composition, source, unit-cell volume [Å³]
"CaSO4 (Cmcm, Z = 4, diffraction)", experimental, 303
"Sr2MgMoO6 (I4/m, Z = 2, 298 K, neutron powder diffraction)", experimental, 246
"Mn2B2C10Br2O11 (C2/c, Z = 4, 173 K, diffraction)", experimental, 1800
"SrNi2Ge2 (ThCr2Si2 type, I4/mmm, 10 atoms per cell, polycrystal, powder X-ray diffraction)", experimental, 179